First-principles data

With r2SCAN+rVV10, we obtain for Ag2MgSbSe4 in I-4 a d ln M/d ln V of 7.72 and a hydrostatic bulk modulus of 49.1 GPa. With PBEsol, we obtain for HfTiCN in P-6m2 a min. optical phonon freq. at Γ (imag. as negative) of 73.74 cm^-1, a basal-plane ρ_e-ph at 300 K of 40.16 uOhm cm, a phonon contribution to the c-axis resistivity at 300 K of 22.21 uOhm cm, a dimensionless electron–phonon coupling λ_el-ph of 0.470 and a conduction-electron mean free path at 300 K of 5.824 nm. Calculations on p-type carriers in RhAsSe in P2_13 with HSE06+SOC yield a 600 K Seebeck coefficient when doped to 1e+18 carriers per cubic centimeter of 662 μV K⁻¹, a 600 K Seebeck coefficient when doped to 1e+19 carriers per cubic centimeter of 464 μV K⁻¹, a 600 K Seebeck coefficient when doped to 1e+20 carriers per cubic centimeter of 270 μV K⁻¹ and a 600 K Seebeck coefficient when doped to 1e+21 carriers per cubic centimeter of 102 μV K⁻¹. With r2SCAN, we obtain for HgMoO4 in C2/c (-1.2% biaxial strain in the (100) plane) an E(ε) − E(0) of 1.120 meV/atom and a mean in-plane normal stress in the tension-positive convention of -1.113 GPa. With r2SCAN, we obtain for KTlCu2F6 in Fm-3m a magnetization of 0.18 T and a DOS spin polarization at E_F of -100 %. With r2SCAN, we obtain for La4Si2O7S3 in I4_1/amd (at 300 K) a lattice thermal conductivity (k_L) of 1.8 W m-1 K-1, an isotopically pure κ_ph of 1.8 W m-1 K-1, a lattice thermal conductivity κ_L for 100 nm grains of 1.4 W m-1 K-1, a lattice component of thermal diffusivity of 0.91 mm²/s, a volumetric specific heat at constant volume of 1.93 MJ/(m³ K) and a heat-capacity-weighted mean anharmonic linewidth relative to frequency (%) of 2.3. With LDA, we obtain for the Pu2Rh2In(100) surface in P4/mbm (7.4 Å film) a magnetic moment of 2.02 μ_B/atom. Calculations on Sr5Ti5O13 in P-1 with r2SCAN+U yield a conduction-band density-of-states effective mass of 1.6 m0, an electron effective density of states (Nc) at 300 K of 5.3e+19 cm^-3, an energy of the next same-spin conduction band above the lowest conduction band of 0.03 eV, a hole effective mass of 1.1 m0, a density of states effective mass of holes of 2.5 m0 and a 300 K effective density of valence-band states N_V of 9.9e+19 cm^-3. Calculations on Cu3Sn(100) [Pmmn] on a Fe2O3(01-12) [R-3c] substrate with r2SCAN+rVV10 with HSE06 band edges (remark: this method failed a lab check: a barrier's change between two metals on one substrate) yield a φ_Bn of 1.26 eV and a φ_Bp of 2.18 eV. Calculations on RbB3O5 in P2_12_12_1 with r2SCAN yield a max. EO coefficient r_ij of 0.58 pm/V, a maximum electro-optic figure of merit n³r of 2.04 pm/V and a largest n³r divided by the dielectric constant along the field of 0.40 pm/V. With HSE06, we obtain for OsSb2 in Pnnm a computed electronic band gap of 0.82 eV. Experiment gives it an optical gap of 0.21 eV (at 298 K, by diffuse reflectance). With HSE06, we obtain for HfNiGeSi in P4/nmm a computed electronic band gap of 0.00 eV. With PBEsol, we obtain for Hf4PtPd in P4/mmm an elastic tensor component C33 of 183.8 GPa, an elastic tensor component C44 of 86.38 GPa, an orientationally averaged unscreened plasma frequency of 4.851 eV, a bare in-plane plasma frequency ω_p,ab of 5.042 eV, a Drude plasma energy ħω_p along the c axis of 4.446 eV and a ⟨ρλ⟩ (orientational average) of 12.48 10⁻¹⁶ Ω m². Calculations on ScTiN2 in P4/mmm with r2SCAN yield a n(Sc 3d) per atom summed over filled states of 1.5, a Sc 3d-band center vs. E_F (occupied states) of -4.36 eV, a n(Ti 3d) per atom summed over filled states of 2.4, a Ti 3d-band center vs. E_F (occupied states) of -3.78 eV, a n(N 2p) per atom summed over filled states of 4.2 and a N 2p-band center vs. E_F (occupied states) of -4.63 eV. With HSE06, we obtain for CsIF4 in I4/mcm a computed minimum direct energy gap of 4.73 eV, a computed SOC-corrected band gap of 4.63 eV and a computed min. direct gap (incl. SOC) of 4.68 eV. Calculations on NaLa12Ag3Ge4S28 in P3 with r2SCANh yield a ρ of 4.78 g/cm³ and an energy relative to competing phases of 10 meV/atom. Calculations on Ca3SnH2 in Cmcm (at 300 K) with r2SCAN yield a median free path ℓ of the phonons that carry heat of 26 nm, a median v_g of heat-carrying phonons of 2.4 km/s and a τ_median of heat-conducting phonons of 9.0 ps. With r2SCAN+rVV10, we obtain for C8H9N3O2 in P-1 a second-order elastic constant C45 of 4.8 GPa, a second-order elastic constant C46 of -0.2 GPa and a second-order elastic constant C56 of -0.8 GPa. Calculations on SrFeGe in P4/nmm with r2SCAN yield a largest spin magnetic moment in an atom-centered sphere of 2.94 μB. With HSE12s, we obtain for MnFe2Ni in I4/mmm (+1% biaxial strain in the (001) plane) a computed electronic band gap of 0.00 eV. With PBEsol, we obtain for Mn2N in P6_3/mmc (at 4 GPa) a min. optical phonon freq. at Γ (imag. as negative) of 170.5 cm^-1. Calculations on Ti3GeO8 in C222 with HSE06 yield a mean atomic volume of 11.1 Å³/atom. With r2SCAN, we obtain for Ti2Cu2Al in P4_2/mnm a Cu–Cu nearest-neighbor distance of 2.44 Å, a nearest-neighbour bond length d(Ti–Cu) of 2.51 Å and a nearest-neighbour bond length d(Cu–Al) of 2.67 Å. Calculations on Ti2Pd6Cu in Fmmm with r2SCAN yield a computed electronic band gap of 0.00 eV. With r2SCAN+rVV10, we obtain for a (010)-oriented surface of VO(S2O7)(SO4) in P-1 (outermost layer O, subsurface O and O, from the bulk band edges) a surface ionization energy of 8.80 eV. With r2SCAN, we obtain for Hf4ZnC2N in R-3m a Hf 5d projected DOS at the Fermi level (states/eV per Hf atom) of 0.36, a Zn 3d projected DOS at the Fermi level (states/eV per Zn atom) of 0.013, a C 2p projected DOS at the Fermi level (states/eV per C atom) of 0.057 and a N 2p projected DOS at the Fermi level (states/eV per N atom) of 0.087. Calculations on conduction-band electrons in Ag2ZnSnTeS3 in Cm with HSE06+SOC yield a 300 K Seebeck coefficient when doped to 1e+18 carriers per cubic centimeter of -266 μV K⁻¹, a 300 K Seebeck coefficient when doped to 1e+19 carriers per cubic centimeter of -101 μV K⁻¹ and a 300 K Seebeck coefficient when doped to 1e+20 carriers per cubic centimeter of -30 μV K⁻¹. Calculations on Fe2PtNiN in P4/mmm (at 15 GPa) with PBEsol yield an a of 3.725 Å, a cell parameter along the c axis of 3.721 Å, a ρ of 12.21 g/cm³, a mean nearest-neighbour distance of 2.016 Å, a shortest N–neighbor distance in the first coordination shell of 1.860 Å and a longest N bond length in the first coordination shell of 1.862 Å. Calculations on Gd3CmZr4O14 in R-3m with r2SCAN yield a formation energy from the elements of -3.73 eV/atom. Calculations on Y3RuNi2 in P4/mmm with LDA yield a computed electronic band gap of 0.00 eV. With r2SCAN, we obtain for Hf4PdGa in P4/mcc a Bader partial charge averaged over Hf sites of 0.80 e, a Bader partial charge averaged over Pd sites of -1.64 e and a Bader partial charge averaged over Ga sites of -1.58 e. Calculations on Nb2PtAl3 in P6_3/mmc (on the lattice of Nb2NiAl3) with HSE06 yield a computed electronic band gap of 0.00 eV.